When Chevrel phase InMo6S8 is calculated with DFT (r2SCAN), the In 5s projected DOS at the Fermi level (states/eV per In atom) is 0.11, the In 5p projected DOS at the Fermi level (states/eV per In atom) is 0.063, the Mo 4d projected DOS at the Fermi level (states/eV per Mo atom) is 0.81 and the S 3p projected DOS at the Fermi level (states/eV per S atom) is 0.24. When Sr4LaO(BO3)3 (space group No. 8) is calculated with DFT (r2SCAN), the highest linear electro-optical (Pockels) coefficient is 2.29 pm/V, the maximum electro-optic figure of merit n³r is 12.0 pm/V and the maximum electro-optic figure of merit n³r/ε (ε along the field) is 1.13 pm/V. We ran r²SCAN+rVV10 on Eu2AsI (space group No. 166) and found that its product of resistivity and electron mean free path along the least favourable axis is 222 ×10⁻¹⁶ Ω m² and its spin polarisation of the current is 100 %. When Nb2Po4OCl10 (space group No. 2) is calculated with r²SCAN+rVV10, the NN Nb–O separation is 1.89 Å, the NN Nb–Cl separation is 2.34 Å and the minimum Po–Po interatomic distance is 2.87 Å. We ran DFT (r2SCAN) on Ti6Pd7Al16 (space group No. 225) and found that its dip position in the reflection spectrum is 400 nm and its reflectivity at the bottom of the spectral dip is 45 %. When Ti3Co (space group No. 63) is calculated with DFT (r2SCAN), the mean local plus induced spin moment per Co atom is 0.55 μ_B. We ran DFT (r2SCAN) on TlLuSiS4 (space group P212121) and found that its energy above the convex hull is 0.0 meV atom⁻¹, its cohesive energy of the solid is 4.58 eV per atom, its ρ is 5.19 g/cm3 and its spin-orbit-corrected formation energy per atom is -1.286 eV per atom. We ran DFT (r2SCAN) on La4COS2 (space group No. 10) and found that its Im ε_inter at ħω = 0.5 eV is 24, its Im ε_inter at ħω = 0.75 eV is 14, its Im ε_inter at ħω = 1 eV is 6.4, its Im ε_inter at ħω = 1.25 eV is 3.3, its Im ε_inter at ħω = 1.5 eV is 3.0 and its Im ε_inter at ħω = 2 eV is 4.0. We ran DFT (r2SCAN) on Sc2Pd3Si (space group P63/mmc) and found that its modulus of elasticity in shear is 62.2 GPa, its modulus of elasticity is 164 GPa, its Poisson's ratio ν is 0.32, its ρ is 7.37 g/cm3, its inverse volume compressibility is 148 GPa and its Ranganathan–Ostoja-Starzewski anisotropy index is 0.79. When Sr3Au3Ga (space group No. 12) is calculated with DFT (r2SCAN), the N(EF) with SOC is 0.60 per eV per atom. We ran DFT (r2SCAN) on VNiCoGa (space group No. 216) (on the lattice of VIrCoGa) and found that its net spin moment is 0.7 μB/atom. We ran hybrid DFT (HSE06) on ScHfP2 (space group No. 123) and found that its cell volume per atom is 18 Å^3/atom. When Mn2CrO4 (space group No. 2) is calculated with r²SCAN+U, the density of states effective mass for electrons is 2.2 m_e, the Nc at 300 K is 8.4e+19 per cm³, the gap to the next-higher conduction band in the same spin channel is 0.13 eV, the absolute energy difference between the majority- and minority-spin conduction band edges is 0.03 eV, the hole effective mass is 3.0 m_e and the mh* (DOS) is 3.8 m_e. When Tl2MoF6 (space group No. 164) is calculated with r²SCAN+U, the conduction-band effective mass is 10.00 m_e. When UOBr3 (space group No. 136) is calculated with r²SCAN+rVV10, the rms atomic displacement of uranium per Cartesian direction at 298 K is 0.117 Å, the rms atomic displacement of oxygen per Cartesian direction at 298 K is 0.149 Å and the rms atomic displacement of bromine per Cartesian direction at 298 K is 0.168 Å. We ran r²SCAN+rVV10 on C9H7N3 (space group No. 2) and found that its density of states effective mass for electrons is 2.3 m_e, its Nc at 300 K is 8.9e+19 per cm³, its energy of the next conduction band above the lowest one is 0.35 eV, its hole effective mass is 6.6 m_e, its mh* (DOS) is 5.2 m_e and its effective density of states in the valence band at 300 K is 3e+20 per cm³. When Sr4LaCo5O15 (space group No. 5) is calculated with hybrid DFT (HSE06), the theoretical band gap is 0.0 eV. We ran DFT (r2SCAN) on KBrF6 (space group No. 166) and found that its effective mass of electrons in the (001) plane is 6.9 m_e and its electron effective mass along c is 2.8 m_e. When the (100) surface of Mg5In (space group Amm2) (9.7 Å film) is calculated with DFT (r2SCAN), the surface energy γ is 0.7 J/m2. We ran r²SCAN+SOC on hole carriers in ordered SiSe1.5S0.5 (space group No. 8) and found that its absolute Seebeck coefficient S(T = 300 K) at doping level N = 1e+18 cm⁻³ is 623 μV K⁻¹, its absolute Seebeck coefficient S(T = 300 K) at doping level N = 1e+19 cm⁻³ is 425 μV K⁻¹, its absolute Seebeck coefficient S(T = 300 K) at doping level N = 1e+20 cm⁻³ is 234 μV K⁻¹ and its absolute Seebeck coefficient S(T = 300 K) at doping level N = 1e+21 cm⁻³ is 74 μV K⁻¹. When Sr6YRh(BO3)6 (space group No. 148) is calculated with DFT (r2SCAN), the incompressibility is 92 GPa. When Pt5In (space group Cmmm) is calculated with DFT (r2SCAN), the volume-normalized absorption cross section of a small nanosphere in water (400–700 nm) is 14 μm²/μm³ and the volume-normalized absorption cross section of a small nanosphere in water (700–1350 nm) is 3.3 μm²/μm³. We ran r²SCAN+rVV10 on ordered Rb0.5Na0.5At (space group No. 166) and found that its energy above the convex hull is 15 meV atom⁻¹, its ρ is 5.07 g/cm3 and its spin-orbit-corrected formation energy per atom is -1.259 eV per atom. We ran MACE-MPA-0 (a learned potential that was trained on PBE), at its own relaxed structure and not DFT's on hexagonal LaBr3 and found that its cell volume per atom is 32 Å^3/atom. As measured, it has a volume of 30.98 Å³/atom (diffraction). When Mg2(CH2O2N)(BO3) (space group No. 40) is calculated with hybrid DFT (HSE06), the theoretical direct gap Eg^dir is 6.12 eV. We ran r²SCAN+U+rVV10 shifted to the HSE06 gap on CrIrBr6 (space group No. 5) and found that its zero-frequency electronic refractive index is 2.28, its electronic part of the relative permittivity (εel) is 5.20, its refractive index at a wavelength of 589 nm is 2.46, its static electronic birefringence is 0.135, its birefringence at 589 nm is 0.188 and its direct absorption edge (α = 1 μm⁻¹) is 2.46 eV. When zinc-blende GaN (space group F-43m) is calculated with DD-r²SCANH with spin-orbit coupling, the DD-r²SCANH direct–fundamental gap difference Eg,dir − Eg is 0.00 eV. When iron substituting for tin (Fe_Sn) in MgSn2O5 (space group No. 63) (in the growth that favours it most) is calculated with r²SCAN with HSE06 band edges (remark: further charges may be stable), the formation energy E_f of the defect with charge +1 for a Fermi level at the top of the valence band is -0.19 eV, the formation energy E_f of the defect with charge 0 for a Fermi level at the top of the valence band is 1.16 eV and the formation energy E_f of the defect with charge -1 for a Fermi level at the top of the valence band is 3.28 eV. We ran r²SCAN+rVV10 on SrAuScTe3 (space group No. 11) and found that its dE_g/dP is -39.4 meV/GPa, its theoretical bandgap volume deformation potential αV is 1.63 eV, its theoretical rate of change of the minimum vertical gap with the natural logarithm of volume is 1.48 eV and its inverse volume compressibility is 41.4 GPa. We ran DFT (r2SCAN) on AuSn2As (space group No. 166) and found that its bandwidth of hyperbolic dispersion is 0.00 eV and its mean ε2 over 800–2500 nm (interband only, no Drude term) is 70. When HfNbGe (space group No. 139) is calculated with DFT (r2SCAN), the ρ is 10.44 g/cm3, the energy relative to the most stable decomposition products is 7 meV atom⁻¹, the cohesive energy of the solid is 6.25 eV per atom and the DOS at EF is 0.45 per eV per atom. When the arsenic-magnesium pair (As_Si–Mg_Si) in α-quartz SiO2 is calculated with hybrid DFT (HSE06) (remark: the host may rearrange around As_Si–Mg_Si(+2); the host may rearrange around As_Si–Mg_Si(+1)), the E(2+/+) - E_VBM is 0.60 eV and the E_CBM - E(2+/+) is 7.18 eV.